DFT results

According to r2SCAN+U+rVV10, trigonal Tl2CuVCl6 (P-3m1) has a calculated min. direct gap of 0.25 eV and a calculated energy gap including spin-orbit interaction of 0.19 eV. At the r2SCAN meta-GGA level, triclinic Ag3SbF12 (P-1) shows a net spin moment of 0.00 μ_B/atom. At the HSE06 hybrid DFT level, Mg2Al3CrS8 (R-3m) shows a calculated band gap of 2.62 eV. At the r2SCAN meta-GGA level, monoclinic K3Tl2AcO6 (C2/m) shows an energy above the convex hull of 45 meV/atom, a crystal binding energy relative to isolated atoms of 3.94 eV per atom, a mass per unit volume of 6.82 g/cm³ and a formation energy per atom including spin-orbit coupling of -1.652 eV per atom. According to r2SCAN meta-GGA, tetragonal LaNi2 (I41/amd) has a reflectance at 450 nm of 55 %, a reflectance at 550 nm of 59 %, a reflectance at 633 nm of 58 % and a reflectance at 650 nm of 58 %. At the r2SCAN meta-GGA level, monoclinic BiGaGeO5 (C2/c) shows an average Bader charge of Bi of 2.03 e, an average Bader charge of Ga of 2.05 e, an average Bader charge of Ge of 2.43 e and an average Bader charge of O of -1.30 e. According to r2SCAN meta-GGA, Zr4Ni3Al16 (P4/mmm) has an avg. Bader vol. (Zr) of 16.2 Å³, an avg. Bader vol. (Ni) of 26.8 Å³ and an avg. Bader vol. (Al) of 14.2 Å³. According to r2SCAN+rVV10, monoclinic silver fluorosulfonate (AgSO3F) (C2/m) has an electron effective mass m* (in-plane) of 0.57 mₑ, an electron density-of-states effective mass of 0.55 mₑ, an effective conduction band density of states (300 K) of 1e+19 cm^-3, a gap to the next-higher conduction band of 2.48 eV, a mh of 4.4 mₑ and a hole mass mh along the layers of 3.1 mₑ. At the r2SCAN+rVV10 level, rhombohedral GeP2Se6 (R3) (300 K) shows a lattice contribution to the thermal conductivity along a within one grain of size 100 nm of 2.3 W/(m K), a κL ∥ b (within one 100 nm grain) of 2.3 W/(m K) and a c-axis κph within one 100 nm crystallite of 0.58 W/(m K). As measured, EuC2 (C2/c) has a saturation moment per atom of 2.233 μB (ceramic, 2.5 K, vibrating sample magnetometry up to 14 T). According to SCAN+rVV10, EuC2 (I4/mmm) has a net spin moment of 2.26 μ_B/atom. At the r2SCAN meta-GGA level, SrCo2Zn3 (P6/mmm) shows an average Bader charge of Sr of 1.33 e, an average Bader charge of Co of -0.29 e and an average Bader charge of Zn of -0.25 e. In the lab, Sc2S3 (Fddd) shows a band gap of 2.8 eV. According to GW (G0W0@r2SCAN), Sc2S3 (Fddd) (start: r²SCAN) has a calculated band gap of 2.43 eV.